## a-SiO2/largely crystalline HfO2 stack with a dipole layer of 50% Gd/50% La oxide
r2SCAN with HSE06's opening results
remark: a learned potential made the glass; 4f levels left out
calculated band gap E_g of the slab: 5.041 eV

## Fe2P in P-62m, (11-21) surface
RPBE results
adsorption energy of intact N2 (RPBE): -0.51 eV

## RbCdPuBr6 in P-31c
r2SCAN+U results
EFG V_zz (Br): -12.7 ×10²¹ V/m²
EFG asymmetry parameter η at the Br site: 0.58
absolute value of the nuclear quadrupole coupling constant of bromine: 94.7 MHz
highest Br NQR frequency: 49.9 MHz

## antifluorite Mg2Ge in Fm-3m
SCAN results
calculated bandgap: 0.36 eV
experiment: band gap = 0.54 eV (polycrystal)

## Al2BiTe4 in P4/nnc
r2SCAN+rVV10 results
energy above the ground-state hull: 0.0 meV/atom
cohesive energy (E_coh): 3.33 eV/atom
density ρ: 5.50 g/cm3
formation energy with SOC: -0.439 eV/atom

## amorphous HfAl2O5, Ce on Al's site
DFT-HSE06 results
remark: this method failed its lab check; a learned potential made the glass
σ of ε(+1/0) − E_VBM over sites: 0.32 eV

## BaAg2Ga2 in I4/mmm
DFT-r2SCAN results
EFG V_zz (Ga): -0.88 ×10²¹ V/m²
EFG asymmetry parameter η at the Ga site: 0.00
absolute value of the nuclear quadrupole coupling constant of gallium: 3.66 MHz
highest Ga NQR frequency: 1.83 MHz

## CdSiO3 in C2/c
r2SCAN shifted to the HSE06 gap results
direct-transition absorption onset at α = 1 × 10⁴ cm⁻¹: 5.04 eV
calculated E_onset − E_g: 0.59 eV
direct-transition absorption onset at α = 10 × 10⁴ cm⁻¹: 6.20 eV
α_dir(589 nm): 0.00 per μm
ideal solar cell efficiency for a 0.5 μm thick absorber with direct absorption only: 0.0 %

## Al5Co4Ta in P4/mmm
DFT-r2SCAN results
plasma frequency: 3.34 eV
rms Fermi velocity ⟨v_F²⟩^(1/2): 4.16 ×10⁵ m/s
ρ_0 × λ: 20.0 ×10⁻¹⁶ Ω m²
lowest free-carrier plasma energy: 3.20 eV
max. plasma freq.: 3.41 eV
ρ × λ (best axis): 19.3 ×10⁻¹⁶ Ω m²

## SnRhSbO6 in P4_2nm, free holes
r2SCAN with spin–orbit coupling results
remark: The undoped crystal's own electrons and holes change the coefficient by 10 μV/K or more up to 10¹⁸ per cm³ at 900 K, and the second set's often at heavier doping and lower temperature too. Those values hang on the gap, and on giving electrons and holes the same relaxation time. r2SCAN usually makes a gap too narrow. HSE06 gives these bands a gap of 2.65 eV; The holes are so heavy that they may hop rather than move in bands, which the calculation assumes
absolute Seebeck coefficient S(T = 900 K) at doping level N = 1e+18 cm⁻³: 320 μV/K
absolute Seebeck coefficient S(T = 900 K) at doping level N = 1e+19 cm⁻³: 660 μV/K
absolute Seebeck coefficient S(T = 900 K) at doping level N = 1e+20 cm⁻³: 469 μV/K
absolute Seebeck coefficient S(T = 900 K) at doping level N = 1e+21 cm⁻³: 269 μV/K

## Ca3In3Ga8 in Immm
DFT-r2SCAN results
E_f: -0.39 eV/atom

## Sn3InRh in C2/m
DFT-r2SCAN results
remark: metallic, and in good metals electrons carry most of the heat
B/G ratio: 2.34
compressional wave velocity: 3.90 km/s
v_t: 2.03 km/s
mean sound velocity v_m: 2.28 km/s
Debye temp.: 236 K
theoretical minimum κ_L: 0.54 W/mK